Simulation summary

Ag2Te (P-3m1)
functional: DFT-PBE
volume: 62 Å³/atom
expt.: Ag2Te (P21/c): volume 22.56 Å³/atom (297 K, diffraction)

Ga2AlN3 (Cmc21, no. 36)
functional: DD-RSH-CAM with spin-orbit coupling
theoretical band gap: 4.6 eV
expt.: Ga2AlN3 (alloy, P63mc): band gap 4.09 eV (film, photoluminescence peak)

Ga2IBr (Amm2, no. 38)
functional: r2SCAN+D4
distance from the holes' edge to the other spin's: 0.00 eV

BaNi2H6 (P6/mmm, no. 191)
functional: DFT-r2SCAN
density: 4.88 g/cm³
energy above competing phases: -27 meV/atom
cohesive energy: 3.15 eV/atom
states at Fermi level: 0.27 per eV per atom